Simulation summary

| compound | space group | case | functional | remark | result | lab value |
|---|---|---|---|---|---|---|
| Mg2Pb4Se5Te | P-3m1 | +2.4% isotropic strain within the (11-20) plane | HSE06 | - | lattice parameter a 4.300 Å; unit cell dimension c 21.52 Å; volumetric mass density 6.897 g/cc; ⟨d_NN⟩ 2.966 Å; minimum distance from Se to its nearest neighbors 2.789 Å; distance from selenium to the furthest atom in its first coordination sphere 3.160 Å | - |
| AgAu2 | Cmcm | - | r2SCAN+D3(BJ) | - | formation enthalpy -0.1 eV/atom | - |
| monoclinic GeP | C2/m | on the r2SCAN+rVV10 structure | HISS | - | calculated bandgap 1.4 eV | band gap = 0.9 eV |
| Ta4InGeC2 | P-6m2 | - | r2SCAN | - | DOS at E_F with SOC 0.36 per eV per atom | - |
| AlB2-type CrB2 | P6/mmm | - | PBEsol | - | Cr spin moment 1.02 Bohr magnetons | ordered moment = 0.5 μB (hexagonal C32 (AlB2-type), single crystal, for Cr, neutron scattering) |
| TlCm3O6 | Cmc21 | - | r2SCAN | - | electron band mass 0.45 mₑ | - |
| Cu3NiLa3 | C2/m | (001) facet, 14.5 Å thick film | r2SCAN | - | calculated bandgap 0.0 eV | - |
| BiSn2Au4Sb | I4/mmm | - | r2SCAN | - | CIE L* 93; CIE 1976 a* coordinate -2; CIELAB b* -2; chroma (C*_ab) 3 | - |
| InPt9Sc2 | P4/mmm | - | r2SCAN | - | Im ε_inter at ħω = 0.5 eV 44; Im ε_inter at ħω = 0.75 eV 39; Im ε_inter at ħω = 1 eV 33; Im ε_inter at ħω = 1.25 eV 29; Im ε_inter at ħω = 1.5 eV 23; Im ε_inter at ħω = 2 eV 36 | - |
| CoMo2S4 | C2/c | - | r2SCAN | - | C46 20.9 GPa | - |
| BaAs2 | Pc | Se(As), Wyckoff 2a (0.72, 0.15, 0.25), at the chemical potential limit that most favors the defect | r2SCAN+rVV10 with HSE06 band edges | further charges may be stable | formation energy ΔE_f with the Fermi level at the center of the bandgap 1.80 eV | - |
| CaZn2As2O8 | P-1 | - | r2SCAN | - | band gap E_g neglecting spin-orbit coupling (r2SCAN) 3.66 eV | - |
| NpScCaO6 | P-31c | - | r2SCAN shifted to the HSE06 gap | - | absorption threshold for vertical transitions at α = 1 μm⁻¹ 3.23 eV; calculated absorption onset relative to the band gap 0.16 eV; absorption threshold for vertical transitions at α = 10 μm⁻¹ 4.12 eV; direct optical absorption coefficient α at λ = 589 nm 0.00 per μm; theoretical maximum power conversion efficiency of a 0.5 μm thick solar cell from direct absorption 2.3 % | - |
| ZnAu2SrSi | I-4m2 | - | r2SCAN | - | reflectance dip wavelength 650 nm; R_min at the reflectivity dip 57 % | - |
| Cu5Pd6Ta | Cmmm | - | r2SCAN | - | electronic DOS at the Fermi energy 0.29 per eV per atom | - |
| Ir2Rh3W | Pmmn | - | r2SCAN | - | DOS at E_F with SOC 0.93 per eV per atom; cohesive energy with SOC 6.21 eV/atom | - |